DFT results

O4 Sc1 Ta1 in I4_1md by HSE06+BSE -> lowest direct exciton binding energy 0.544 eV, excitation energy of the lowest-lying bright excitonic state 4.541 eV, refractive index at 589 nm including excitonic effects 2.308
amorphous Al oxynitride with 43% N by r2SCAN+rVV10 (remark: a learned potential made the glass) -> density ρ 3.12 g/cm³
Ge1 O2 Ti2 in C2/m by r2SCAN meta-GGA -> atomic volume 12.2 A^3/atom
Ca1 Cu2 O4 in I4_1/a, N_O by r2SCAN with HSE06 band edges -> number of unpaired electrons per defect of charge +1 0.00, number of unpaired electrons per defect of charge 0 1
B2 RhAl by PBEsol+DMFT at 600 K with a fixed double counting -> smaller of the magnetic-ion shares of the valence and conduction band edge states in DMFT, taken as 0 when no gap exists or a wide band sets it 0.00 %
Cs1 Cu1 La2 Se4 in Cmcm, T = 300 K by r2SCAN+rVV10 -> median mean free path of heat-carrying phonons 31 nm, median group speed of heat-conducting phonon modes 1.8 km s⁻¹, median τ of heat-carrying phonons 16 ps
Ho1 Rb1 Se4 in P4/nbm by HSE06 hybrid DFT (remark: 4f levels left out) -> theoretical direct gap E_g^dir 2.09 eV
AuCu3-type ThSn3 in Pm-3m by r2SCAN+rVV10, for the best-conducting or the mean polarisation -> lowest plasmon resonance energy (max-conductivity or avg. polarization) 14.23 eV
P2 Pb2 Te5 in P-3m1 by r2SCAN+rVV10 -> wavenumber of the lowest-lying optical phonon at the Brillouin zone centre (negative if imaginary) -60.02 cm^-1
Mn3(AsO4)(OH)4 in Pnma by r2SCAN+U -> energy above the hull (EAH) 0.0 meV atom⁻¹, density ρ 3.69 g/cm³ [experiment: density = 3.76 g/cm³ (flinkite, single crystal, calculated from X-ray cell)]
brookite TiO2(010) surface, O-terminated, with Ti beneath, from the bulk band edges by r2SCAN meta-GGA -> E_vac − E_CBM 5.24 eV [experiment: TiO2 (phase not stated): surface electron affinity = 4.2 eV (approximate, solar cell photoanode)]
FrMnF4·2H2O in C2/c by HSE06 hybrid DFT -> theoretical direct gap E_g^dir 4.13 eV, bandgap calculated with spin–orbit coupling (SOC) 4.13 eV
interstitial H at the NiSi(010)/Si(001) interface, 1.69 x 10^14 cm^-2 by HSE06 hybrid DFT (remark: another sort of site lies lower; this method puts another site lower; an idealized interface; the same calculation in r2SCAN failed its lab check) -> energy change on moving the impurity from bulk silicon to the interface -1.29 eV, interfacial segregation energy relative to bulk NiSi -0.54 eV, partition energy in NiSi relative to Si -0.75 eV, electron Schottky barrier height shift, doped minus undoped -0.15 eV
GeTe2 in I-42d, at 300 K by r2SCAN+rVV10 -> lattice thermal conductivity (κ_l) along [100] 1.1 W m⁻¹ K⁻¹, κ_lat (b axis) 1.1 W m⁻¹ K⁻¹, κ_L,c 1.8 W m⁻¹ K⁻¹
BiMn2O5 in Pbam, at 300 K by r2SCAN+U -> frequency at which the normalised accumulated lattice thermal conductivity reaches 50% 52 cm^-1, frequency at which the normalised accumulated lattice thermal conductivity reaches 90% 255 cm^-1
Al1 Pd8 Sb2 in Immm by r2SCAN meta-GGA -> small-sphere absorption in water over the 400–700 nm range 20 μm²/μm³, small-sphere absorption in water over the 700–1350 nm range 4.6 μm²/μm³
Cr1 Mo1 Ti1 W1 in F-43m by r2SCAN meta-GGA -> titanium 3d density of states at the Fermi energy per eV per titanium atom 0.81, tungsten 5d density of states at the Fermi energy per eV per tungsten atom 0.39, molybdenum 4d density of states at the Fermi energy per eV per molybdenum atom 0.46, chromium 3d density of states at the Fermi energy per eV per chromium atom 1.02
beta-BaB4O7 by r2SCAN meta-GGA -> m*_h,b 2.0 m_e, hole effective mass along [001] 6.6 m_e, hole effective mass along a 41 m_e
K1 Na1 Nd1 O5 Ta1 in P4/nmm, Zr_Nd, in the growth limit that most favours this defect by r2SCAN with HSE06 band edges (remark: further charges may be stable) -> formation energy E_f of the defect with charge +1 for a Fermi level at the top of the valence band -2.37 eV, formation energy E_f of the defect with charge 0 for a Fermi level at the top of the valence band 1.66 eV, formation energy E_f of the defect with charge -1 for a Fermi level at the top of the valence band 6.80 eV
amorphous silicon boron zinc oxide (B/(Si+B+Zn) = 0.25, Zn/(Si+B+Zn) = 0.12) by r2SCAN+rVV10 (remark: a learned potential made the glass; the cells have voids) -> glass-limit thermal conductivity at 300 K from Cahill's formula 0.94 W m⁻¹ K⁻¹, high-T Cahill-Watson-Pohl minimum thermal conductivity 1.0 W m⁻¹ K⁻¹, longitudinal elastic wave speed 4.96 km s⁻¹, v_T 2.98 km s⁻¹
Bi1 Ca5 Pt2 in I4/mcm by r2SCAN meta-GGA -> principal EFG component V_zz at the Bi site 5.84 ×10²¹ V/m², (V_xx − V_yy)/V_zz at the Bi site 0.00, modulus of the bismuth nuclear quadrupole coupling e²Qq/h 59.6 MHz, max. NQR freq. (Bi) 9.93 MHz
Ag2 Al13 in P-1 by r2SCAN meta-GGA -> bulk modulus B 94 GPa
Ni1 P3 Si2 in Imm2, under uniaxial strain of +3% in the [100] direction, other dimensions fixed by MACE-MPA-0 (machine-learned potential) -> wavenumber of the lowest-lying optical phonon at the Brillouin zone centre (negative if imaginary) 103.6 cm^-1
Cs4AgI3 in Cmmm by r2SCAN+rVV10 -> m_e*[001] 0.54 m_e, electron mass parallel to the a-axis 1.2 m_e, m_e* along b 2.4 m_e
Al1 Ga3 P2 Sb2 in Pm by r2SCAN meta-GGA -> mean nearest-neighbour (NN) distance of gallium for a coordination number of 4 2.523 angstrom, mean nearest-neighbour (NN) distance of aluminum for a coordination number of 4 2.488 angstrom
amorphous aluminum tantalum oxide (Ta/(Al+Ta) = 0.28) by r2SCAN+rVV10 (remark: a learned potential made the glass; this method failed its lab check; its conductivities tend to be low) -> Allen–Feldman κ at 100 K 0.396 W m⁻¹ K⁻¹, Allen–Feldman κ at 150 K 0.591 W m⁻¹ K⁻¹, Allen–Feldman κ at 200 K 0.739 W m⁻¹ K⁻¹, Allen–Feldman κ at 250 K 0.848 W m⁻¹ K⁻¹, Allen–Feldman κ at 400 K 1.04 W m⁻¹ K⁻¹, Allen–Feldman κ at 500 K 1.10 W m⁻¹ K⁻¹
r-BN, under 6 GPa pressure by LDA (VWN) -> theoretical VBM–CBM gap 3.69 eV [experiment: BN (3-layer polytype, R3m) at ambient pressure: optical gap = 5.95 eV (8 K, micro-photoluminescence)]
K2PuTiTe4 in P2/m by r2SCAN+rVV10 -> hole effective mass along a 0.17 m_e, m*_h,b 0.38 m_e, hole effective mass m_h* normal to the (001) plane 2.8 m_e
Cu8GaAl2 in P-1, Au substituting for Cu (site 3 of 4), 1 in 24 by r2SCAN meta-GGA -> a 3.738 angstrom, cell parameter along the b axis 5.882 angstrom, lattice constant c 6.771 angstrom, average distance from the dopant site to its 12 nearest neighbors 2.666 angstrom, relative change in mean atomic volume 1.723 %
Ba1 Mg1 Sr1 Te3 in Pnma, T = 600 K by r2SCAN+rVV10 -> frequency at which the normalised accumulated lattice thermal conductivity reaches 50% 33 cm^-1, frequency at which the normalised accumulated lattice thermal conductivity reaches 90% 87 cm^-1
Ge1 Mg1 O5 Si1 in C2/c by HSE06 hybrid DFT -> theoretical direct gap E_g^dir 6.00 eV, bandgap calculated with spin–orbit coupling (SOC) 5.64 eV
Mn1 Se6 Ti3 in R-3 by r2SCAN meta-GGA (remark: without scattering by electrons or spins) -> lattice thermal conductivity along the a axis at 300 K from the Boltzmann transport equation with r2SCAN 3.12 W m⁻¹ K⁻¹, κ_lat,b (300 K, BTE, r2SCAN) 3.12 W m⁻¹ K⁻¹, c-axis phonon thermal conductivity κ_ph at T = 300 K (Boltzmann transport equation, r²SCAN meta-GGA) 1.53 W m⁻¹ K⁻¹, Tr(κ_L)/3 of the isotopically pure material at 300 K (BTE, r2SCAN functional) 2.61 W m⁻¹ K⁻¹, lattice thermal conductivity along the most conductive direction at 300 K (BTE, r2SCAN) 3.12 W m⁻¹ K⁻¹